Calculated properties

Calculations on LaPd3Al5 (Cmcm) with r2SCAN yield a states at the Fermi level per eV per atom of its element (La 5d) of 0.76, a states at the Fermi level per eV per atom of its element (La 4f) of 0.095, a states at the Fermi level per eV per atom of its element (Pd 4d) of 0.15 and a states at the Fermi level per eV per atom of its element (Al 3p) of 0.31.
With r2SCAN, we obtain for the Cu3Mn3Te8(0001) surface (R-3m) a surface energy of 0.22 J/m2.
Calculations on the (103) surface of Be13Si3B6C2 (P-4m2) with r2SCAN (remark: may be polar) yield a surface energy of 1.62 J/m2.
With r2SCAN+rVV10, we obtain for a film of R-3 barium hexafluorostannate (01-12) on R-3c indium fluoride (10-14) a work of separation of 1.22 J/m², a shortest distance across of 2.06 Å and an interface dipole of -1.28 eV.
With PBEsol, we obtain for Ge substituting for Ga (site 3 of 5) in Ga5AlAs3Sb3 (Pm) (1 in 10) a lattice constant a of 7.264 Å, a lattice constant b of 4.196 Å, a lattice constant c of 10.24 Å, a mean distance from the doped site to its 4 nearest neighbours of 2.606 Å and a change in volume per atom of 1.080 %.
Calculations on Sr2NiGa3 (Pmm2) with r2SCAN yield a resistivity times mean free path along worst axis of 21.9 ×10⁻¹⁶ Ω m².
With r2SCAN+U, we obtain for a random alloy of Ca0.75Y0.25VO3 (Pnma) a mean sizes of spin moments in atomic spheres (V) of 0.94 μB.
With r2SCAN, we obtain for Sc8Ge3Te4S (R-3m) a permittivity at 633 nm (ε1) of 4.8 and a permittivity at 633 nm (ε2) of 14.
With r2SCAN+rVV10, we obtain for Cs3InBi2 (Ibam) a mean Bader charge (Cs) of 0.67 e, a mean Bader charge (In) of 0.28 e and a mean Bader charge (Bi) of -1.15 e.
Calculations on VMo2O6 (P42/mnm) with r2SCAN+U yield a mean Bader charge (V) of 2.18 e, a mean Bader charge (Mo) of 2.42 e and a mean Bader charge (O) of -1.17 e.
Calculations on LaInSb2 (P4/mmm) with r2SCAN+rVV10 yield a reflectance (450 nm) of 55 %, a reflectance (550 nm) of 60 %, a reflectance (633 nm) of 67 % and a reflectance (650 nm) of 69 %.
Calculations on a neutral manganese-site vacancy in La3MnSi5 (P-62c) with r2SCAN yield a change of the net moment by a vacancy of 3.48 μB.
Calculations on NbCoSi (P4/nmm) with r2SCAN yield a reflectance (450 nm) of 49 %, a reflectance (550 nm) of 51 %, a reflectance (633 nm) of 55 % and a reflectance (650 nm) of 55 %.
Calculations on the Y4ScCu5(110) surface (P4/mmm) (9.6 Å film) with r2SCAN yield a work function of 3.27 eV.
Calculations on holes in RhSbP (P2_1/c) with HSE06 with spin–orbit coupling yield a Seebeck coefficient at 900 K (doping 1e+18 per cm³) of 283 μV/K, a Seebeck coefficient at 900 K (doping 1e+19 per cm³) of 452 μV/K, a Seebeck coefficient at 900 K (doping 1e+20 per cm³) of 290 μV/K and a Seebeck coefficient at 900 K (doping 1e+21 per cm³) of 125 μV/K.
With r2SCAN, we obtain for Pd7Pt2 (P-31m) an interband ε2 (0.5 eV) of 77, an interband ε2 (0.75 eV) of 56, an interband ε2 (1 eV) of 43, an interband ε2 (1.25 eV) of 36, an interband ε2 (1.5 eV) of 30 and an interband ε2 (2 eV) of 18.
Calculations on a bromine interstitial in CsSrCl3 (Pnma) with the study of a defect in DD-RSH-CAM (in r2SCAN+rVV10's lattice) yield a defect's donor level by DD-RSH-CAM, below the conduction-band bottom of 5.61 eV, a defect's acceptor level by DD-RSH-CAM, above the valence-band top of 3.45 eV and a defect's deepest level by DD-RSH-CAM, from the nearer band edge of 3.45 eV.
Calculations on Ta2Fe3Pt (P6_3/mmc) with r2SCAN yield a states at Fermi level with spin-orbit coupling of 0.93 per eV per atom and a cohesive energy with spin-orbit coupling of 5.89 eV/atom.
With MACE-MPA-0 (machine-learned potential), we obtain for Ti2TaGe (Fm-3m) a lowest optical phonon at the zone centre (negative if imaginary) of 146.1 cm⁻¹.
Calculations on ZrBr3 (P6_3/mcm) with r2SCAN+rVV10 yield a nearest neighbours (Zr–Br) of 2.70 Å.
Calculations on SrSnBi4 (C2/m) with r2SCAN+rVV10 yield a mean Bader basin volume (Sr) of 22.2 Å³, a mean Bader basin volume (Sn) of 30.1 Å³ and a mean Bader basin volume (Bi) of 37.4 Å³.
With HISS, we obtain for GeSi3 (Cm) a volume of 20.5 Å³/atom.
Calculations on MnCoB (Pmma) with r2SCAN yield a net magnetic moment of 1.32 μB/atom.
Calculations on Na2InAlS4 (I-4) with r2SCAN+rVV10 yield an elastic constant (C16) of 0.0 GPa.
Calculations on Sr4Ga6O12S (I-43m) (+0.75% biaxial strain in the (001) plane) with PBEsol yield a mean electron effective mass of 0.41 m_e.
With r2SCAN, we obtain for SnSbO4 (Cmmm) a hole mass (along b) of 0.30 m_e, a hole mass (along c) of 0.64 m_e and a hole mass (along a) of 14 m_e.
With r2SCAN, we obtain for ZrZn2Ga3 (Cmmm) a reflectance (450 nm) of 63 %, a reflectance (550 nm) of 64 %, a reflectance (633 nm) of 60 % and a reflectance (650 nm) of 60 %.
With PBEsol, we obtain for LiSn2I5 (C2) (-1% uniaxial strain along [100]) a lowest optical phonon at the zone centre (negative if imaginary) of 26.88 cm⁻¹, a mean electronic relative permittivity of 8.330 and a long-wavelength refractive index (mean over directions) of 2.886.
Calculations on cubic Laves phase ZrFe2 with r2SCAN yield a shear modulus of 85 GPa and a Young's modulus of 211 GPa. Experimentally, it has a shear modulus of 73.9 GPa (polycrystal, sound velocities) and a Young's modulus of 186 GPa (polycrystal, sound velocities).
Calculations on SnPt3Te8 (P2/m) (-4.5% biaxial strain in the (010) plane) with r2SCAN yield a volume of 26.1 Å³/atom.
Calculations on Sr2RhCuAl4 (Amm2) with r2SCAN yield a field gradient Vzz (Rh) of 7.25 ×10²¹ V/m², a field gradient's asymmetry (Rh) of 0.32, a field gradient Vzz (Cu) of -2.36 ×10²¹ V/m², a field gradient's asymmetry (Cu) of 0.85, a quadrupole coupling size (Cu) of 12.6 MHz and a highest NQR line (Cu) of 7.01 MHz.
Calculations on the MgBeSn2P4(213) surface (I-4) with r2SCAN+rVV10 (remark: may be polar) yield a surface energy of 1.07 J/m2.